Calculated properties

Calculations on CsBrO3 (R3m) with r2SCAN+rVV10 yield a ΔH_f of -0.75 eV per atom. When CsBrO3 (R3m) is measured, the formation enthalpy is -374 kJ/mol (298 K). With r²SCAN, we obtain for VW2MoC4 (Pmm2) a ΔH_f of -0.21 eV per atom. With GGA-PBE, we obtain for TaV2 (P63/mmc) a ΔH_f of -0.12 eV per atom. With r2SCAN+rVV10, we obtain for Zn2NF (P41212) a ΔH_f of -1.02 eV per atom. With SCAN, we obtain for orthorhombic FeSe2 a ΔH_f of -0.38 eV per atom. When it is measured, the formation enthalpy is -0.37553 eV/atom (298 K). Calculations on Al3SbAs2 (I-4m2) with vdW-DF-cx yield a ΔH_f of -0.35 eV per atom. Calculations on Cs2CrP2 (P-1) with r2SCAN+rVV10 yield a ΔH_f of -0.50 eV per atom. With r²SCAN, we obtain for SrHfO3 (Im-3) a ΔH_f of -3.64 eV per atom. In experiments on SrHfO3 (monoclinic), the formation enthalpy is -1783.6 kJ/mol (298 K). With r2SCAN+rVV10, we obtain for EuMg2Bi2 (P-3m1) a ΔH_f of -0.72 eV per atom. With r²SCAN, we obtain for Ba3SrPt2 (P-3m1) a ΔH_f of -0.71 eV per atom. Calculations on La2MgGeO6 (R-3) with r²SCAN yield a ΔH_f of -3.12 eV per atom. Calculations on RbLaV2O6 (P4/mmm) with r2SCAN+U yield a ΔH_f of -2.78 eV per atom. Calculations on ScPt2Si2 (C2/m) with GGA-PBEsol yield a ΔH_f of -0.98 eV per atom. Calculations on vacancy-ordered double perovskite Rb2PdBr6 with optB86b-vdW yield a ΔH_f of -1.03 eV per atom. With BEEF-vdW, we obtain for SrCa2C3S (P21) a ΔH_f of -0.71 eV per atom. With PET-OMat-S (machine-learned potential), we obtain for GaAlN2 (Pm) a ΔH_f of -0.64 eV per atom. Calculations on Nb8MoC8 (P-31m) with GGA-PBEsol yield a ΔH_f of -0.56 eV per atom. With GGA-PBE, we obtain for CrNbO4 (Pnc2) a ΔH_f of -2.35 eV per atom. Calculations on Tl2CrO4 (C2/m) (nonmagnetic calculation) with GGA-PBE yield a ΔH_f of -1.49 eV per atom. When Tl2CrO4 (Pnma) is measured, the formation enthalpy is -225.8 kcal/mol (298 K). Calculations on NpPtGa5 (P4/mmm) with r²SCAN yield a ΔH_f of -0.57 eV per atom. Calculations on HfMoCN (P3m1) with PET-OMAD-S (machine-learned potential) yield a ΔH_f of -0.73 eV per atom. With GGA-PBE, we obtain for L12 HfAl3 a ΔH_f of -0.37 eV per atom. In experiments on HfAl3 (I4/mmm), the formation enthalpy is -148 kJ/mol (powder, 300 K, high-temperature direct drop calorimetry). Calculations on NaNbO2F2 (P21/c) with r²SCAN yield a ΔH_f of -3.09 eV per atom. With r²SCAN, we obtain for VCo2Ga5 (P42/m) a ΔH_f of -0.13 eV per atom. Calculations on FeRh2Ni (P-6m2) with GGA-PBE (remark: doubtful) yield a ΔH_f of 0.09 eV per atom. Calculations on K2TeBr6 (P21/c) with GGA-PBE yield a ΔH_f of -1.04 eV per atom. Calculations on KSr2ScSe4 (Cmmm) with r²SCAN yield a ΔH_f of -2.10 eV per atom. Calculations on BaCa2P2 (P-3m1) with r²SCAN yield a ΔH_f of -1.36 eV per atom. Calculations on BaMgS2 (Cmc21) with r2SCAN+rVV10 yield a ΔH_f of -2.05 eV per atom. Calculations on YCuTe2 (P3m1) with HSE06+D3 yield a ΔH_f of -1.09 eV per atom. With r²SCAN, we obtain for Rb3AlF6 (I4/m) a ΔH_f of -3.41 eV per atom. With r²SCAN, we obtain for Sr2BiNbO6 (R3) a ΔH_f of -2.69 eV per atom.